Calculated properties

At the DFT-r2SCAN level, cubic TiIrBi [F-43m] shows a shear modulus of 51.9 GPa, a Young's modulus of 140 GPa, a Poisson's ratio of 0.35, a density ρ of 12.1 g/cm^3, a bulk modulus of 151 GPa and a universal elastic anisotropy index of 0.01. According to r2SCAN+rVV10, triclinic C9H6Br3F6N3O4S2 [P-1] has an average volume per atom of 13.3 Å³ per atom. According to r2SCAN+rVV10, SiPN3 [Pmn21] has an average volume per atom of 11.1 Å³ per atom. When unstrained AgGaO2 (R-3m) is measured, the optical gap is 2.38 eV (optical onset). At the DFT-r2SCAN level, alpha-silver gallate (shear strain of +4.5% between the [11-20] and [0001] directions) shows a computed band-gap energy of 1.09 eV. At the DFT-r2SCAN level, trigonal AgAsTeO6 [P-31c] (T = 300 K) shows a κ_lat (a axis) of 6.1 W/(m K), a κph ∥ b of 6.1 W/(m K) and a κL along c of 1.1 W/(m K). According to SevenNet-0 (machine-learned potential), Ga3AlN3As [Pm] (-1.2% biaxial strain in the (001) plane) (remark: doubtful: it relaxed to a cell whose proportions differ from the given one's by over 8%) has an average volume per atom of 14.2 Å³ per atom. According to DFT-r2SCAN, orthorhombic Ge2WO5 [Pbcn] has a density ρ of 5.88 g/cm^3, a formation energy with respect to competing phases of 217 meV atom⁻¹ and a cohesive energy (E_coh) of 5.37 eV atom⁻¹. At the r2SCAN-L level, monoclinic ZrMoS4 [Cm] shows a D(E) averaged from about 0.2 eV below to about 0.2 eV above EF of 0.596 states/eV per atom. At the r2SCAN+rVV10 level, trigonal ordered Hg0.5Cd0.5Se [P3m1] (T = 300 K) shows a single-grain lattice thermal conductivity κl (a axis, 100 nm grain) of 0.80 W/(m K), an intragranular κ_lat along the b axis (grain size 100 nm) of 0.80 W/(m K) and a lattice thermal conductivity along the c axis within a single 100 nm grain of 0.53 W/(m K). At the DFT-r2SCAN level, Fe8GaGe2 [Immm] shows a highest magnetic moment on any atom of 2.65 Bohr magnetons, a saturation magnetisation μ_0M_s of 1.66 T, an absolute spin polarisation at the Fermi level of 10 % and an energetic preference for ferromagnetism over the lowest-lying alternative ordering of 53 meV per magnetic atom. At the r2SCAN+SOC level, electron transport in tetragonal YBi2O4Br [P4/mmm] shows a peak thermoelectric power factor per relaxation time at 300 K of 2.4 ×10¹⁰ W/(m K² s), a peak thermoelectric power factor per relaxation time at 600 K of 6.5 ×10¹⁰ W/(m K² s) and a peak thermoelectric power factor per relaxation time at 900 K of 11 ×10¹⁰ W/(m K² s). According to DFT-r2SCAN, orthorhombic CaTeO4 (calcium tellurate) [Pbcn] (T = 300 K) has a phonon thermal conductivity of 5.6 W/(m K), a κL (isotopically pure) of 5.7 W/(m K), a polycrystalline lattice thermal conductivity (100 nm grain size) of 3.5 W/(m K), a lattice component of thermal diffusivity of 2.5 mm²/s, a constant-volume heat capacity of 2.22 MJ/(m³ K) and a heat-capacity-weighted anharmonic linewidth (% of frequency) of 1.5.